DFT results

We ran vdW-DF2 on intermetallic RuPtAl2 (space group P4/mmm) and found that its formation enthalpy is -0.9 eV/atom.

We ran r2SCAN+U+rVV10 on NiCo2SnO6 (nickel cobalt tin oxide) (space group C2/m) and found that its formation enthalpy is -1.2 eV/atom.

When NaBi2USe6 (sodium bismuth uranium selenide) (space group R3) is calculated with r2SCAN+rVV10, the formation enthalpy is -0.9 eV/atom.

When intermetallic MgNiPt2 (space group P4/mmm) is calculated with r²SCAN, the formation enthalpy is -0.5 eV/atom.

We ran r²SCAN on intermetallic NbNiPt14 (space group P4/mmm) and found that its formation enthalpy is -0.2 eV/atom.

When intermetallic Fe2InPb (space group Imm2) is calculated with HSE06, the formation enthalpy is 0.1 eV/atom.

When intermetallic Mg2InSn (space group P4/mmm) is calculated with r²SCAN, the formation enthalpy is -0.1 eV/atom.

When U5Mo10B24 (uranium molybdenum boride) (space group Pmmn) is calculated with r²SCAN, the formation enthalpy is -0.6 eV/atom.

When Cu4STe3 (space group P4mm) is calculated with SevenNet-l3i5 (machine-learned potential) (remark: doubtful: it includes the strain energy of another functional's geometry), the formation enthalpy is -0.1 eV/atom.

When BeHg4Se5 (beryllium mercury selenide) (space group I-4) is calculated with r²SCAN, the formation enthalpy is -0.4 eV/atom.

When SrAlCmO4 (space group I4mm) is calculated with r²SCAN, the formation enthalpy is -3.4 eV/atom.

When K2NiF6 (potassium nickel fluoride) (space group R-3m) is calculated with r²SCAN, the formation enthalpy is -2.5 eV/atom. In the lab, K2NiF6 (Fm-3m) shows a formation enthalpy of -1963 kJ/mol (at 298 K, by solution calorimetry).

When LaRhIn4Si2 (space group P4/mmm) is calculated with PET-MAD-S 1.6 (machine-learned potential), the formation enthalpy is -0.4 eV/atom.

When FeO (space group C2/m) is calculated with r2SCAN+U, the formation enthalpy is -1.4 eV/atom. In experiments on FeO (Fm-3m), the formation enthalpy is -272 kJ/mol, or -1.41 eV/atom (powder, tabulated thermochemical value).

When ThOTe (space group P4/nmm) is calculated with GGA-PBE, the formation enthalpy is -2.6 eV/atom.

We ran MACE-MPA-0 (machine-learned potential) on intermetallic MnGa2In6 (space group P-62m) (remark: doubtful: it relaxed to a cell whose proportions differ from the given one's by over 8%) and found that its formation enthalpy is 0.1 eV/atom.

When Zr3S5Se (space group Cm) is calculated with rev-vdW-DF2 (remark: doubtful: it includes the strain energy of another functional's geometry), the formation enthalpy is -1.7 eV/atom.

We ran r²SCAN on Pd5Te7 (palladium telluride) (space group C2/m) and found that its formation enthalpy is -0.3 eV/atom.

We ran r²SCAN on CaTi(BO3)2 (space group R-3) and found that its formation enthalpy is -3.0 eV/atom.

We ran HSE06 on ordered Sr0.5Ca0.5ZnSi (space group P-3m1) (remark: doubtful: it includes the strain energy of another functional's geometry) and found that its formation enthalpy is -0.5 eV/atom.

We ran r²SCAN on LaIrH6 (space group R-3m) and found that its formation enthalpy is -0.5 eV/atom.

We ran GGA-PBEsol on Re9CN2 (space group P-62m) and found that its formation enthalpy is -0.1 eV/atom.

We ran HSE06 on ordered HgSn0.5Ge0.5P2 (space group I-4) and found that its formation enthalpy is 0.0 eV/atom.

When CeTi2O6 (cerium titanium oxide) (space group C2/c) is calculated with r²SCAN, the formation enthalpy is -3.4 eV/atom. Experimentally, CeTi2O6 (C2/m) has a formation enthalpy of -2949 kJ/mol (298 K, oxide melt drop solution calorimetry).